crystal & symmetry & case & functional & remark & result & experiment \\
\hline
Al3 Mo23 Rh4 & P4/mmm & - & r2SCAN meta-GGA & - & ΔE vs. competing phases 53 meV/atom; DOS(E_F) 0.59 per eV per atom & - \\
Zn3TeO4F4 & P2/c & - & r²SCAN+rVV10 & - & theoretical density 5.80 g/cm^3; ΔE vs. competing phases -1 meV/atom; crystal binding energy relative to isolated atoms 3.85 eV/atom & - \\
La2PoO2 & I4/mmm & - & r2SCAN meta-GGA & - & in-plane (ab) hole effective mass 0.35 m_e; effective mass of holes in the c direction 2.7 m_e & - \\
As1 Ba2 Bi1 Ga1 & P21/m & - & r²SCAN+rVV10 & - & Drude plasma energy ħΩ_p 2.62 eV; root-mean-square Fermi velocity 4.68 ×10⁵ m/s; ρ·λ 36.2 ×10⁻¹⁶ Ω m²; minimum unscreened plasma frequency 0.77 eV; Drude plasma energy (maximum over directions) 4.27 eV; resistivity–mean free path product along the best axis 14.1 ×10⁻¹⁶ Ω m² & - \\
KAuO2 & Cmcm & -0.75% biaxial strain in the (001) plane & r2SCAN meta-GGA & - & volume 18.8 Å3/atom & unstrained KAuO2 (Pmmm): volume 15.75 Å³/atom (diffraction) \\
Cu0.375Zn0.625WO4 & P2/c & random mixed crystal & r2SCAN meta-GGA & - & mean absolute spin magnetic moment within Cu atomic spheres 0.70 μB & - \\
CaLaPd2Cu2 & P-3m1 & - & r2SCAN meta-GGA & - & real part ε_1 of the complex permittivity for 633 nm light 2.7; imaginary part of the relative permittivity at 633 nm 14 & - \\
trirutile Ta2VO6 & - & - & HSE06 hybrid DFT & - & total magnetic moment per atom 0.00 μ_B/atom & - \\
At3 Cl3 Zr2 & Amm2 & - & r²SCAN+rVV10 & - & m*_h,a 0.092 m_e; effective mass of holes in the b direction 6.6 m_e; effective mass of holes in the c direction 7.5 m_e & - \\
KNa2Cl3 & P-3m1 & - & r2SCAN meta-GGA & - & volume 24.8 Å3/atom & - \\
γ-Rh2Zn11 & - & Zn 2p level, reference: zinc, in space group 194 & r2SCAN meta-GGA & - & binding energy below the Fermi energy 1021.43 eV; BE shift -0.37 eV; core-level binding energy shift due to initial-state effects -0.38 eV; final-state screening contribution to the chemical shift 0.02 eV & - \\
D022 TaAl3 & - & W_Ta, 1 out of 9 & r2SCAN meta-GGA & - & a-axis lattice constant 3.831 Å; cell parameter along the c axis 8.474 Å; average distance from the dopant site to its 12 nearest neighbors 2.801 Å; change in average atomic volume -0.630 % & - \\
In3 Ru1 & P42/mnm & Sn_In, Wyckoff site 8j, x = 0.34, y = 0.34, z = 0.26, optimal growth conditions for forming the defect & r²SCAN with HSE06 band edges & - & formation energy (charge +1, Fermi level at VBM) -0.34 eV; formation energy (charge 0, Fermi level at VBM) 0.20 eV & - \\
CsAmO4 & P21/c & - & r2SCAN meta-GGA & the magnetic order is undecided & largest atom-resolved magnetic moment 2.21 μB; magnetic polarization J 0.22 T; E(lowest non-FM order) − E(FM) 0.0 meV per magnetic atom & - \\
Co1 Cu1 Rh1 Ta1 & F-43m & - & WC & - & DOS within ~0.2 eV of E_F 0.301 states/eV per atom; average Fermi velocity 4.114 10⁵ m/s & - \\
ordered Mg0.8Hg0.2S & R3m & 300 K & r2SCAN meta-GGA & - & phonon thermal conductivity along the a axis 9.0 W/m-K; b-direction phonon thermal conductivity k_ph 9.0 W/m-K; κ_L along c 1.2 W/m-K & - \\